Calculations on a substitutional gold dopant paired with the hydrogen interstitial (Au$_\text{Si}$–H$_\text{i}$) in Si (silicon) with HSE06 hybrid DFT yield a spin magnetic moment in the +1 charge state of 1 μB, a spin magnetic moment in the -1 charge state of 1 μB and a spin magnetic moment in the -2 charge state of 0 μB.
Calculations on ZnInAsTe (R3m) with the study of doping limits (r2SCAN+rVV10, against HSE06's band edges) yield an n-type pinning energy below the CBM of -0.10 eV and an E$_F$ − E$_V$ at the p-type doping limit of 0.06 eV.
With r2SCAN+SOC, we obtain for holes in SrCaMgP$_2$ (Cmc2$_1$) a thermopower at 900 K for a doping level of 1e+18 cm⁻³ of 634 uV/K, a thermopower at 900 K for a doping level of 1e+19 cm⁻³ of 437 uV/K, a thermopower at 900 K for a doping level of 1e+20 cm⁻³ of 251 uV/K and a thermopower at 900 K for a doping level of 1e+21 cm⁻³ of 114 uV/K.
With MS-B86bl, we obtain for Sr$_2$CaCu (P4mm) an enthalpy of formation of 0.07 eV atom⁻¹.
Calculations on ZnMnAs$_2$O$_7$ (P2$_1$/c) with r2SCAN+U yield an E above hull of 11 meV/atom and a ρ of 4.71 g cm⁻³.
With r2SCAN meta-GGA, we obtain for Zr$_5$Au$_4$Al (P4/mmm) a shear modulus μ of 38.5 GPa, a Young's modulus of 104 GPa, a Poisson's ratio σ of 0.36, a ρ of 10.8 g cm⁻³, an incompressibility K of 116 GPa and an A$_U$ of 2.5.
With r2SCAN meta-GGA, we obtain for VIr$_2$Zn (P4/mmm) a real part of the dielectric function at 633 nm of -4.2 and an imaginary dielectric function ε$_2$(633 nm) of 28.
With HSE06+SOC, we obtain for CB electrons in wurtsalt ZnZrN$_2$ a thermopower at 600 K for a doping level of 1e+18 cm⁻³ of -806 uV/K, a thermopower at 600 K for a doping level of 1e+19 cm⁻³ of -608 uV/K, a thermopower at 600 K for a doping level of 1e+20 cm⁻³ of -409 uV/K and a thermopower at 600 K for a doping level of 1e+21 cm⁻³ of -211 uV/K.
With HSE06 hybrid DFT, we obtain for the (010) surface of olivine-type CaYGaO4 (Pnma) (ending in half a plane of Ca over O, from the bulk band edges) a valence band maximum below the vacuum level of 6.57 eV.
Calculations on Hg$_6$Zn$_3$Cd$_3$Se$_4$Te$_8$ (C2) with PET-MAD-S 1.6 (machine-learned potential) yield a bulk modulus of 44 GPa.
Calculations on Y$_6$TeO$_{12}$ (R-3) with r2SCAN meta-GGA yield an E above hull of 0.0 meV/atom, an E$_{coh}$ of 6.62 eV atom⁻¹, a ρ of 5.49 g cm⁻³ and a heat of formation with spin-orbit effects included of -3.398 eV atom⁻¹.
With HSE06 hybrid DFT, we obtain for an oxygen interstitial (O$_\text{i}$) in delta-strontium metasilicate a (+/0) CTL above the VBM of 0.70 eV, a (+/0) CTL below the CBM of 5.49 eV, a (0/-) CTL above the VBM of 2.95 eV, a (0/-) CTL below the CBM of 3.24 eV, a (-/2-) CTL above the VBM of 3.10 eV and a (-/2-) CTL below the CBM of 3.09 eV.
With r2SCAN meta-GGA, we obtain for Ca$_2$ZnO$_3$ (P-3m1) a cell volume per atom of 12.3 Å^3/atom.
Calculations on (HBr)$_2$(HI) (Cmc2$_1$) with r2SCAN+rVV10 shifted to the HSE06 gap yield a RI at 589 nm (along a) of 1.64, a b-axis refractive index at 589 nm of 1.92 and a real part of the refractive index for E ∥ c at 589 nm of 1.92.
Calculations on MgHg$_2$Cd$_2$Se$_5$ (I-4m2) with r2SCAN+SOC (remark: The undoped crystal's own electrons and holes change the coefficient by 10 μV/K or more up to 10¹⁸ per cm³ at 600 K and up to 10¹⁹ at 900 K, and the second set's often at heavier doping and lower temperature too. Those values, of which some even have their sign reversed, hang on the gap, and on giving electrons and holes the same relaxation time. r2SCAN usually makes a gap too narrow. HSE06 gives these bands a gap of 0.87 eV) yield an a-axis electrical conductivity per relaxation time σ/τ of the undoped material at 300 K of 0.00021 ×10¹⁸ per Ω m s, an a-axis electrical conductivity per relaxation time σ/τ of the undoped material at 600 K of 0.050 ×10¹⁸ per Ω m s, an a-axis electrical conductivity per relaxation time σ/τ of the undoped material at 900 K of 0.37 ×10¹⁸ per Ω m s, a c-axis electrical conductivity per relaxation time σ/τ of the undoped material at 300 K of 0.00016 ×10¹⁸ per Ω m s, a c-axis electrical conductivity per relaxation time σ/τ of the undoped material at 600 K of 0.038 ×10¹⁸ per Ω m s and a c-axis electrical conductivity per relaxation time σ/τ of the undoped material at 900 K of 0.27 ×10¹⁸ per Ω m s.
Calculations on Sr$_5$Rh$_2$Ag (I4/mcm) with r2SCAN meta-GGA yield a N_4d(E$_F$) of Sr in states/(eV·Sr atom) of 0.56, a N_4d(E$_F$) of Rh in states/(eV·Rh atom) of 0.54 and a N_4d(E$_F$) of Ag in states/(eV·Ag atom) of 0.018.
With r2SCAN+rVV10, we obtain for GeSe$_2$ (germanium diselenide) (Fdd2) a temperature derivative of thermal pressure in the a direction at 300 K of 0.86 MPa/K, a b-axis thermal pressure coefficient at 300 K of 0.78 MPa/K and a thermal pressure slope ∂P$_{th}$/∂T along c at 300 K of 0.61 MPa/K.
With HSE06+SOC, we obtain for electrons in BaMg2Bi2 (P-3m1) a (S²σ/τ)_max at T = 600 K of 44 ×10¹⁰ W/(m K² s) and a (S²σ/τ)_max at T = 900 K of 74 ×10¹⁰ W/(m K² s).
Calculations on Mn$_2$CrSe$_3$S (Cm) with r2SCAN meta-GGA yield an enthalpy of formation of -0.87 eV atom⁻¹.
Calculations on Hf$_3$NbC$_2$N$_2$ (P-6m2) (same cell size and shape as Hf$_3$ZrC$_2$N$_2$) with HSE06 hybrid DFT yield an electronic density of states near the Fermi level (within about 0.2 eV) of 0.192 states/eV per atom.
Calculations on Rb$_2$MnBr$_5$ (I4mm) with r2SCAN+U+rVV10 yield a cell volume per atom of 34.7 Å^3/atom.
Calculations on HfMoC$_2$ (R3m) (pH: 7) with a Pourbaix diagram (r2SCAN, with tabulated energies of ions and oxides) yield a Pourbaix decomposition energy at pH 7 and 1.23 V of 6.35 eV atom⁻¹, a mole fraction of constituent elements other than O and H leached or evolved as gas at 1.23 V, pH 7 of 75 % and a volume ratio of oxygen-containing solid products to the parent phase at pH 7 and 1.23 V of 0.8.
With r2SCAN meta-GGA, we obtain for LaMg$_4$Pd$_2$ (Cmmm) a wavelength of the dip in reflectivity of 400 nm and a reflectance at the dip of 51 %.
With r2SCAN meta-GGA, we obtain for Mg$_5$Rh$_6$Sn (Cmmm) an average net Bader charge per Mg atom of 1.59 e, an average net Bader charge per Rh atom of -1.42 e and an average net Bader charge per Sn atom of 0.56 e.